Calculated properties

| Crystal | Symmetry | Case | Method | Remark | Result | lab value |
|---|---|---|---|---|---|---|
| Na2Fe(HPO3)2 | Pnma | - | r²SCAN+U | - | Curie Weiss temperature -15 K | - |
| K3Cu2AgC6 | C2/m | - | r2SCAN meta-GGA | - | volume 22.8 Å³/atom | - |
| Ba5Ta4O15 | P-3m1 | - | r2SCAN meta-GGA | - | band gap at 300 K in r2SCAN 3.06 eV | band gap = 3.98 eV (powder, UV-vis diffuse reflectance) |
| La3Si4 | Immm | - | r2SCAN meta-GGA | - | shear modulus 49 GPa; Young's modulus 121 GPa | - |
| Ti2CoCu | P4/mmm | - | r2SCAN meta-GGA | - | resistivity times mean free path along worst axis 15.0 ×10⁻¹⁶ Ω m²; spin polarisation of current -54 % | - |
| C5H8N4O | P2_1/c | - | r²SCAN+rVV10 | - | distance to the next valence band 0.00 eV | - |
| Y3ScZn2 | Pmc2_1 | - | r2SCAN meta-GGA | - | absorption of a small sphere in water (400 to 700 nm) 18 μm²/μm³; absorption of a small sphere in water (700 to 1350 nm) 5.1 μm²/μm³ | - |
| Y2Ni3IrAs4 | P-4m2 | - | r2SCAN meta-GGA | - | volume 16.4 Å³/atom | - |
| LiLaCoCu | C2 | - | GGA-PBEsol | - | volume 18.1 Å³/atom | - |
| Fe2NiInN | P4/mmm | - | r2SCAN meta-GGA | - | bulk modulus 166 GPa | - |
| C22H24O16Sm2 | P-1 | - | r²SCAN+rVV10 | - | bulk modulus 31 GPa | - |
| W2GaC | R3m | +1.2% biaxial strain in the (0001) plane | GGA-PBEsol | - | lowest optical phonon at the zone centre (negative if imaginary) 113.4 cm⁻¹ | - |
| C14H12O5 | P-1 | - | r²SCAN+rVV10 | - | mean Bader charge (C) 0.37 e; mean Bader charge (H) 0.07 e; mean Bader charge (O) -1.20 e | - |
| GdOs2B2 | Fddd | - | r2SCAN meta-GGA | - | plasma frequency 2.88 eV; rms Fermi velocity 4.02 ×10⁵ m/s; resistivity times mean free path 26.1 ×10⁻¹⁶ Ω m²; lowest plasma frequency 1.94 eV; highest plasma frequency 3.36 eV; resistivity times mean free path along best axis 20.1 ×10⁻¹⁶ Ω m² | - |
| BiF3 | Pnma | (001) surface, ending in F (out of 3 F) over 2 F (out of 3 F) and Bi | r2SCAN meta-GGA | - | surface energy 0.53 J/m2 | - |
| hafnium mononitride | P6_3/mmc | -0.75% uniaxial strain along [0001] | GGA-PBEsol | doubtful | mean Fermi velocity 5.090 10⁵ m/s | - |
| bismuth scandate | Pnma | hole transport | r²SCAN with spin–orbit coupling | - | Seebeck coefficient at 900 K (doping 1e+18 per cm³) 809 μV/K; Seebeck coefficient at 900 K (doping 1e+19 per cm³) 611 μV/K; Seebeck coefficient at 900 K (doping 1e+20 per cm³) 412 μV/K; Seebeck coefficient at 900 K (doping 1e+21 per cm³) 215 μV/K | - |
| La2ZnZrO6 | R-3 | - | r2SCAN meta-GGA | - | electron density of states mass 6.0 m_e; effective density of conduction states at 300 K 3.6e+20 per cm³; distance to the next conduction band 0.12 eV; hole mass 1.3 m_e; hole density of states mass 4.0 m_e; effective density of valence states at 300 K 2e+20 per cm³ | - |
| pyrochlore neodymium ruthenate | - | - | HSE06 hybrid DFT | 4f levels left out | calculated band gap 1.56 eV | - |
| potassium hexabromoselenate | Fm-3m | - | r²SCAN+rVV10 | - | mean electron effective mass 0.35 m_e | - |
| CuAg | P4/nmm | - | r2SCAN meta-GGA | doubtful | mean Fermi velocity 11.18 10⁵ m/s | - |
| Ir5In7 | I4mm | - | r2SCAN meta-GGA | - | states at Fermi level with spin-orbit coupling 0.62 per eV per atom | - |
| TeSeBr | Cmcm | - | r²SCAN+rVV10 | - | nearest neighbours (Te–Se) 2.68 Å; nearest neighbours (Te–Br) 2.85 Å | - |
| 38.9B2O3·61.1SiO2 glass | - | - | r²SCAN+rVV10 | a learned potential made the glass | harmonic heat capacity (100 K) 0.305 J/(g K); harmonic heat capacity (150 K) 0.455 J/(g K); harmonic heat capacity (200 K) 0.587 J/(g K); harmonic heat capacity (250 K) 0.703 J/(g K); harmonic heat capacity (300 K) 0.805 J/(g K); harmonic heat capacity (400 K) 0.968 J/(g K) | - |
| InP/In0.1875Al0.8125As0.875P0.125 on InP(001) | - | - | HSE06 with spin–orbit coupling | - | hole barrier from the first layer into the second -0.105 eV; calculated first layer's gap 1.384 eV; calculated second layer's gap 1.668 eV | - |
| RuRh4Pt4 | I4/mmm | - | r2SCAN meta-GGA | - | mean Bader charge (Ru) 0.42 e; mean Bader charge (Rh) 0.13 e; mean Bader charge (Pt) -0.23 e | - |
| C18H12O14Y2 | P-1 | - | r²SCAN+rVV10 | - | shear modulus 13.3 GPa; Young's modulus 35.2 GPa; Poisson ratio 0.33; density 2.14 g/cm³; hydrostatic bulk modulus 25.0 GPa; universal anisotropy index 4.7 | - |
| Y2ScGaO6 | R-3 | on the lattice of Y2ScAlO6 | r2SCAN meta-GGA | - | mean distance to the nearest neighbour 2.009 Å; mean distance from the Ga site to its 6 nearest neighbours 1.950 Å | - |
| BaSrMgB2O6 | Cm | - | r2SCAN meta-GGA | - | lowest optical phonon at the zone centre (negative if imaginary) 81.61 cm⁻¹; mean electronic relative permittivity 3.132; long-wavelength refractive index (mean over directions) 1.770 | - |
| silicon diiodide | R-3m | - | r2SCAN meta-GGA | - | electronic permittivity by r2SCAN 7.70 | - |
| Ba2Er2O5 | C2/m | +1.5% biaxial strain in the (010) plane | HSE06 hybrid DFT | - | largest spin moment on one atom 2.961 μB | - |
| YCoAl3 | Pnma | - | r2SCAN meta-GGA | - | nearest neighbours (Co–Al) 2.33 Å; nearest neighbours (Y–Co) 3.01 Å | - |